DFT results

According to DFT (r2SCAN), SmRh6As4 (samarium rhodium arsenide) (P-6m2) has an E_form of -0.76 eV atom⁻¹.

According to DFT (r2SCAN), CuNiO2 (C2/m) has an E_form of -0.95 eV atom⁻¹.

At the DFT (r2SCAN) level, Ag3SBr (R-3c) shows an E_form of -0.22 eV atom⁻¹.

According to r²SCAN+U, 2H-copper(I) chromite has an E_form of -1.75 eV atom⁻¹. Experiment gives CuCrO2 (delafossite 3R, R-3m) a formation enthalpy of -1.738 eV/atom (powder, 298 K, third-law analysis of literature emf data with measured heat capacity).

At the DFT (r2SCAN) level, disodium peroxide (P-62m) shows an E_form of -1.22 eV atom⁻¹. Experiment gives it a formation enthalpy of -510.9 kJ/mol (298 K).

At the r²SCAN+rVV10 level, Cs2TiCl6 (Fm-3m) shows an E_form of -2.24 eV atom⁻¹. Experiment gives Cs2TiCl6 (Fm-3m) a formation enthalpy of -1797 kJ/mol.

According to DFT (r2SCAN), elpasolite-type (NH4)2NaAlF6 has an E_form of -1.84 eV atom⁻¹.

According to PBE0, matlockite-type strontium fluoride chloride has an E_form of -3.44 eV atom⁻¹.

At the DFT (PBE) level, YCCl (C2/m) shows an E_form of -1.29 eV atom⁻¹.

At the DFT (PBEsol) level, TiHfCAs (P4/mmm) shows an E_form of -0.38 eV atom⁻¹.

At the DFT-LDA level, Ba2ClF3 (Pn-3m) shows an E_form of -3.57 eV atom⁻¹.

According to DFT (PBE), intermetallic RhPtNiAl3 (P4mm) (remark: doubtful: it includes the strain energy of another functional's geometry) has an E_form of -0.86 eV atom⁻¹.

According to DFT (r2SCAN), Mn5C2 (manganese carbide) (C2/c) has an E_form of 0.00 eV atom⁻¹.

According to r²SCAN+rVV10, 1T-hafnium(IV) telluride has an E_form of -0.98 eV atom⁻¹.

At the optB86b-vdW level, strontium hydride fluoride (F-43m) shows an E_form of -2.35 eV atom⁻¹.

According to DFT (PBE), hexagonal hafnium diboride has an E_form of -1.01 eV atom⁻¹. Experiment gives it a formation enthalpy of -329 kJ/mol (298 K).

According to DFT (r2SCAN), K2CoH7 (potassium cobalt hydride) (P-42m) has an E_form of -0.17 eV atom⁻¹.

At the DFT (PBE) level, ordered In0.5Ga0.5N (P-4m2) shows an E_form of -0.10 eV atom⁻¹.

At the DFT (r2SCAN) level, ruthenium diboride (R-3m) shows an E_form of -0.22 eV atom⁻¹.

According to PBE+rVV10L, intermetallic Au5Sn (R32) (remark: doubtful: it includes the strain energy of another functional's geometry) has an E_form of -0.05 eV atom⁻¹. When it is measured, the formation enthalpy is -34.8 kJ/mol, or -0.0601 eV/atom (ζ′, hcp).

At the r²SCAN+rVV10 level, Rb2BaSnPo4 (I-42m) shows an E_form of -0.97 eV atom⁻¹.

At the DFT (r2SCAN) level, Sn2TeI2 (P-3m1) shows an E_form of -0.41 eV atom⁻¹.

At the r²SCAN+D4 level, β-cuprous iodide (P-3m1) (no spin) shows an E_form of -0.17 eV atom⁻¹. When CuI (marshite, F-43m) is measured, the formation enthalpy is -0.351 eV/atom (298 K).

According to DFT (r2SCAN), Ra2SrUO6 (radium strontium uranium oxide) (I4/m) has an E_form of -3.28 eV atom⁻¹.

At the WC level, GaAlBAs3 (C2221) (remark: doubtful: it includes the strain energy of another functional's geometry) shows an E_form of -0.16 eV atom⁻¹.

At the PBE+D3(BJ) level, Ga4Te3Se (P-6m2) shows an E_form of -0.35 eV atom⁻¹.

According to DFT (r2SCAN), iron(II) hydroxychloride (R-3) has an E_form of -1.16 eV atom⁻¹.

According to SevenNet-0 (machine-learned potential), Ag2InGe (silver indium germanide) (P4/mmm) has an E_form of 0.10 eV atom⁻¹.

At the DFT (r2SCAN) level, PbZr2GeO8 (I-42m) shows an E_form of -2.53 eV atom⁻¹.

According to DFT (r2SCAN), NaPdH2 (sodium palladium hydride) (R-3m) has an E_form of -0.14 eV atom⁻¹.

According to DFT (r2SCAN), TaWGe (tantalum tungsten germanide) (P3m1) has an E_form of 0.33 eV atom⁻¹.

According to AM05, VNbN2 (vanadium niobium nitride) (P-6m2) has an E_form of -1.22 eV atom⁻¹.